Computed values

famatinite-type Cu3SbSe4 was studied in r2SCAN+rVV10, from the elastic constants, where its longitudinal elastic wave velocity of the polycrystalline aggregate equals 4.13 km s⁻¹, its shear-wave speed in the polycrystal equals 2.00 km s⁻¹ and its Debye temperature (T_D) derived from the elastic tensor equals 235 K. As measured, Cu3SbSe4 (I-42m) has a longitudinal speed of sound of 3.976 km/s (polycrystal, 96.6% dense, 295 K, sound velocity measurement), a transverse speed of sound of 1.8 km/s (298 K, ultrasound) and a Debye temperature of 238 K (polycrystal, 96.6% dense, from elastic constants, from sound velocities measured at room temperature).